First-principles data

## palladium copper boride Pd3Cu3B (Fd-3m, cubic)
r²SCAN results
C11: 254 GPa
C12: 151 GPa
C44: 62.7 GPa

## CuNaK4O2Se (P4/mmm, tetragonal)
r²SCAN+rVV10 shifted to the HSE06 gap results
computed absorption edge offset above Eg: 0.60 eV
direct absorption onset at α = 10 μm⁻¹: 4.02 eV
α_direct at λ = 589 nm: 0.00 per μm
ideal PCE at 0.5 μm absorber thickness (direct transitions only): 3.1 %

## magnesium chromium fluoride MgCrF4 (C2/c, monoclinic), at 300 K
r²SCAN+U results
κL,a: 5.6 W/(m·K)
κph ∥ b: 2.2 W/(m·K)
κL along c: 5.7 W/(m·K)

## Sr4LiSi4N8F (P4nc, tetragonal)
r²SCAN results
basal-plane hole effective mass: 2.5 m₀
effective hole mass along the crystallographic c axis: 0.53 m₀

## chromium tantalum niobium oxide CrTaNbO6 (P42nm, tetragonal)
PBEsol+U results
remark: signs depend on the cell's orientation
piezoelectric coefficient d15: -0.2 pC/N
piezoelectric coefficient d31: 0.8 pC/N
piezoelectric coefficient d33: -1.8 pC/N

## NiPtGe2 (P21/m), (11-1) surface, no spin
r²SCAN results
vacuum work function: 4.80 eV

## barium neodymium titanium oxide Ba6Nd2Ti4O17 (P63/mmc, hexagonal)
r²SCAN results
volume: 16.3 Å³ per atom
observed: volume = 16.05 Å³/atom (diffraction)

## C12H18MoS6 (P-1, triclinic)
r²SCAN+rVV10 results
zz component of the Mo electric-field-gradient tensor in its principal axis system: -18.7 ×10²¹ V/m²
EFG asymmetry parameter η at the Mo site: 0.12
magnitude of e²qQ/h at the Mo site: 9.97 MHz
highest zero-field quadrupole resonance frequency of the Mo nuclei: 2.98 MHz

## GaV2C MAX phase, +3% biaxial strain in the (0001) plane
HSE results
computed energy band gap: 0.00 eV

## Zn3HgSTe3 (P3m1, trigonal), +2.4% biaxial strain in the (10-10) plane, other dimensions held
r²SCAN results
mean nearest-neighbour (NN) spacing: 2.593 Å
shortest center-to-vertex distance in the S coordination polyhedron: 2.364 Å
distance from S to its farthest first-shell neighbor: 2.606 Å

## yttrium bismuth sulfide YBiS3 (P21/m, monoclinic)
r²SCAN+rVV10 results
average on-site IFC (Y): 128 N/m
average on-site IFC (Bi): 123 N/m
average on-site IFC (S): 96 N/m

## C4H8AgNO2S (P212121, orthorhombic)
HSE results
computed energy band gap: 4.88 eV

## 2H-VTe2 (P63/mmc)
r²SCAN+rVV10 results
L* value: 70
a*: 0.00
color parameter b*: -3
CIELAB chroma C*: 3

## zirconium titanium niobium germanide Zr4Ti3NbGe4 (I-42m, tetragonal)
MACE-MPA-0 (machine-learned potential) results
volume: 18.3 Å³ per atom

## Ba8GeN2 (C2/m)
r²SCAN+rVV10 results
ρλ along the worst axis: 130 ×10⁻¹⁶ Ω m²
spin polarization P of the electric current: -31 %

## gallium nitride GaN, pair made of Ga-site Mg and a native Ga interstitial
HSE results
remark: Mg_Ga–Ga_i(+2) has rearranged away from the named sites
binding energy Eb (energy cost of separating the pair) for p-type limit, EF = Ev: 3.84 eV
binding energy Eb (energy cost of separating the pair) for EF = Ev + Eg/2: 3.97 eV
binding energy Eb (energy cost of separating the pair) for n-type limit, EF = Ec: 1.57 eV
binding energy Eb (energy cost of separating the pair) for neutral defects: 4.64 eV

## Zr7Rh6 (R-3m)
MACE-MPA-0 (machine-learned potential) results
volume: 18.5 Å³ per atom

## ErZr3Ru4 (Im-3m)
r²SCAN+U results
density: 9.90 g cm⁻³
electronic density of states at the Fermi level N(EF): 0.27 per eV per atom

## zirconium lead telluride Zr5Pb3Te (P63/mcm, hexagonal)
r²SCAN results
mean imaginary part of the interband dielectric function from 800 to 2500 nm: 38

## GeAs2Te4 (R-3m, rhombohedral), ultrathin sheet, 1 layer
r²SCAN+rVV10 results
cleaving energy: 0.34 J/m^2

## wurtzite ZnO (P63mc), In on Zn's site next to interstitial H
HSE results
binding energy Eb (energy cost of separating the pair) for In_Zn[+] + H_i[+] -> (In_Zn-H_i)[2+]: -0.52 eV
binding energy Eb (energy cost of separating the pair) for In_Zn[+] + H_i[+] + 2 e⁻ -> (In_Zn-H_i)[0]: -0.37 eV

## MoRe3Os4 (P-6m2)
r²SCAN results
modulus of rigidity: 226 GPa
E: 570 GPa

## PbMg2SiP4 (I-4, tetragonal)
HSE results
lowest zone-center optical phonon frequency (negative if imaginary): 92.55 1/cm

## Ti2AlN (0001)/Cu3NbS4 (110) junction
r²SCAN+rVV10 results
shortest interatomic distance across the interface: 2.34 Å

## Sr-La-Ag compound Sr2LaAg (P4mm, tetragonal)
r²SCAN results
average Bader charge of Sr: 0.70 e
average Bader charge of La: 0.27 e
average Bader charge of Ag: -1.67 e

## stibnite-type Bi2S3
BLYP results
remark: it relaxed far from the starting structure
computed energy band gap: 1.28 eV
observed: band gap = 1.3 eV (orthorhombic)

## Sc2ZnAl (Pmma)
AM05 results
remark: doubtful: it includes the strain energy of another functional's geometry
formation energy from the elements: -0.42 eV per atom

## Bi4P6Se18(-111) surface (P-1, triclinic), terminated by 6 Se, with Se beneath
r²SCAN+rVV10 results
surface formation energy: 0.29 J/m^2

## lithium samarium thulium telluride Li4SmTm3Te8 (R-3m, rhombohedral)
r²SCAN+rVV10 results
volume: 28.1 Å³ per atom

## sodium yttrium sulfide NaYS2 (R-3m, rhombohedral), at 300 K
r²SCAN results
median vg of heat-carrying phonons along the κ_max direction: 2.1 km/s
median heat-carrier lifetime in the most thermally conductive direction: 6.0 ps

## rubidium copper sulfide RbCu3S2 (C2/m, monoclinic)
r²SCAN shifted to the HSE06 gap results
refractive index n for 589 nm light polarised normal to (001): 2.75
index of refraction for a-polarized light (589 nm): 2.95
nb(589 nm): 3.13

## dittmarite-type KH2MnPO5(100) surface, 8.5 Å film
r²SCAN results
remark: not the ground state
height difference between the highest and lowest nuclei in the film: 7.854 Å
shortest interatomic distance d_min: 0.977 Å